DFT results

DFT-r2SCAN gives Rb2Ni3Se4 (Fddd) an energy above the convex hull of 0.0 meV atom⁻¹, an atomization energy per atom of 3.60 eV atom⁻¹ and a density of 4.90 g/cm³. DFT-r2SCAN gives Mg3Ti2O7 (Cmc2_1) an energy above the convex hull of 72 meV atom⁻¹, an atomization energy per atom of 5.99 eV atom⁻¹ and a density of 3.85 g/cm³. r2SCAN+U+rVV10 predicts that Na3Tl3VI8 (R-3m) has an energy above the convex hull of 42 meV atom⁻¹, a density of 5.04 g/cm³ and an E_form (SOC) of -0.950 eV atom⁻¹. DFT-r2SCAN predicts that CaMoN2 (P6_3/mmc) has an energy above the convex hull of 0.0 meV atom⁻¹, an atomization energy per atom of 5.41 eV atom⁻¹ and a density of 6.07 g/cm³. r2SCAN+U gives TiTaVO6 (P4_2nm) an energy above the convex hull of 4 meV atom⁻¹, a density of 6.38 g/cm³ and an E_form (SOC) of -3.068 eV atom⁻¹. r2SCAN+U gives SrMgCr(PO4)2 (P-1) an energy above the convex hull of 30 meV atom⁻¹ and a density of 3.81 g/cm³. DFT-r2SCAN gives AgNbO3 (Pm-3m) an energy above the convex hull of 45 meV atom⁻¹, an atomization energy per atom of 5.62 eV atom⁻¹ and a density of 6.65 g/cm³. In experiments on AgNbO3 (phase not stated), the density is 6.8 g/cm³ (theoretical (X-ray) density). r2SCAN+rVV10 predicts that NaCaSb (P-62m) has an energy above the convex hull of 0.0 meV atom⁻¹, an atomization energy per atom of 3.00 eV atom⁻¹, a density of 3.59 g/cm³ and an E_form (SOC) of -0.956 eV atom⁻¹. r2SCAN+rVV10 gives PbSn3Te4 (Cmmm) an energy above the convex hull of 5 meV atom⁻¹, an atomization energy per atom of 3.27 eV atom⁻¹, a density of 6.88 g/cm³ and an E_form (SOC) of -0.300 eV atom⁻¹. r2SCAN+U gives NiTe6O13 (R-3) an energy above the convex hull of 7 meV atom⁻¹, a density of 6.01 g/cm³ and an E_form (SOC) of -1.153 eV atom⁻¹. As measured, it has a formation enthalpy of -2198 kJ/mol (at 298 K, by acid-solution calorimetry). r2SCAN+U+rVV10 gives ZnIn2CrCl6 (Cm) an energy above the convex hull of 38 meV atom⁻¹ and a density of 3.55 g/cm³. DFT-r2SCAN predicts that PbNb(PO4)2 (C2/m) has an energy above the convex hull of 36 meV atom⁻¹, an atomization energy per atom of 5.61 eV atom⁻¹, a density of 4.88 g/cm³ and an E_form (SOC) of -2.347 eV atom⁻¹. DFT-r2SCAN predicts that Li3ClF2 (Immm) has an energy above the convex hull of 29 meV atom⁻¹, an atomization energy per atom of 4.07 eV atom⁻¹ and a density of 2.34 g/cm³. r2SCAN+rVV10 gives C8H12Br4Se (P-1) an energy above the convex hull of 71 meV atom⁻¹, an atomization energy per atom of 4.05 eV atom⁻¹ and a density of 2.77 g/cm³. DFT-r2SCAN gives Hf2ON2 (P1) an energy above the convex hull of 1 meV atom⁻¹, an atomization energy per atom of 7.50 eV atom⁻¹, a density of 10.49 g/cm³ and an E_form (SOC) of -2.462 eV atom⁻¹. r2SCAN+U predicts that Bi2MnCrO6 (P1) has an energy above the convex hull of 41 meV atom⁻¹, a density of 8.37 g/cm³ and an E_form (SOC) of -1.665 eV atom⁻¹. r2SCAN+U predicts that K2LaPu3O12 (C2/m) has an energy above the convex hull of 103 meV atom⁻¹ and a density of 6.31 g/cm³. DFT-r2SCAN predicts that SrMgOsO6 (P312) has an energy above the convex hull of 23 meV atom⁻¹, an atomization energy per atom of 5.15 eV atom⁻¹, a density of 5.35 g/cm³ and an E_form (SOC) of -1.968 eV atom⁻¹. DFT-r2SCAN predicts that calcium metaniobate (P-31m) has an energy above the convex hull of 47 meV atom⁻¹, an atomization energy per atom of 6.64 eV atom⁻¹ and a density of 4.48 g/cm³. Measurements on CaNb2O6 (fersmite, Pbcn) find a density of 4.79 g/cm³ (natural mineral, about 6 wt% rare-earth oxides and 2 wt% TiO2). r2SCAN+rVV10 gives PbEu2I6 (R-3m) an energy above the convex hull of 7 meV atom⁻¹, an atomization energy per atom of 3.32 eV atom⁻¹, a density of 5.44 g/cm³ and an E_form (SOC) of -1.431 eV atom⁻¹. r2SCAN+rVV10 predicts that Cs2Ag2UTe4 (C2/m) has an energy above the convex hull of 0.0 meV atom⁻¹, an atomization energy per atom of 3.59 eV atom⁻¹ and a density of 6.47 g/cm³. DFT-r2SCAN gives Ba2TaN3 (Cmcm) an energy above the convex hull of 35 meV atom⁻¹, an atomization energy per atom of 5.68 eV atom⁻¹, a density of 6.52 g/cm³ and an E_form (SOC) of -1.284 eV atom⁻¹. r2SCAN+U gives K3Ba2UO6 (C2/m) an energy above the convex hull of 0.0 meV atom⁻¹ and a density of 5.20 g/cm³. r2SCAN+U gives NiMn3O8 (R-3m) an energy above the convex hull of 122 meV atom⁻¹ and a density of 4.54 g/cm³. DFT-r2SCAN predicts that NaLa2(CO3)3F (P-6m2) has an energy above the convex hull of 0.0 meV atom⁻¹, an atomization energy per atom of 6.19 eV atom⁻¹ and a density of 4.26 g/cm³. r2SCAN+rVV10 gives Cs3LaSm2S6 (C2/m) (remark: 4f levels left out) an energy above the convex hull of 5 meV atom⁻¹ and a density of 4.64 g/cm³. r2SCAN+rVV10 gives Ba12FeSi3S20 (Pm) an energy above the convex hull of 4 meV atom⁻¹, an atomization energy per atom of 4.98 eV atom⁻¹ and a density of 4.17 g/cm³. DFT-r2SCAN gives CsAlP2O7 (P2_1/c) an energy above the convex hull of 0.0 meV atom⁻¹, an atomization energy per atom of 5.52 eV atom⁻¹ and a density of 3.72 g/cm³. r2SCAN+rVV10 predicts that Mg2TeSe (R3m) has an energy above the convex hull of 38 meV atom⁻¹, an atomization energy per atom of 3.42 eV atom⁻¹, a density of 3.58 g/cm³ and an E_form (SOC) of -1.207 eV atom⁻¹. r2SCAN+U predicts that Fe15Ge8O36 (P-1) has an energy above the convex hull of 19 meV atom⁻¹ and a density of 5.00 g/cm³. DFT-r2SCAN predicts that barium uranate (Pbcm) has an energy above the convex hull of 0.0 meV atom⁻¹, an atomization energy per atom of 6.59 eV atom⁻¹, a density of 7.49 g/cm³ and an E_form (SOC) of -3.482 eV atom⁻¹. In the lab, BaUO4 (Pbcm) shows a density of 7.56 g/cm³ (orthorhombic, 298 K) and a formation enthalpy of -1988 kJ/mol. r2SCAN+rVV10 gives CH3O7PrS (P4_3) (remark: 4f levels left out) an energy above the convex hull of 25 meV atom⁻¹ and a density of 3.59 g/cm³.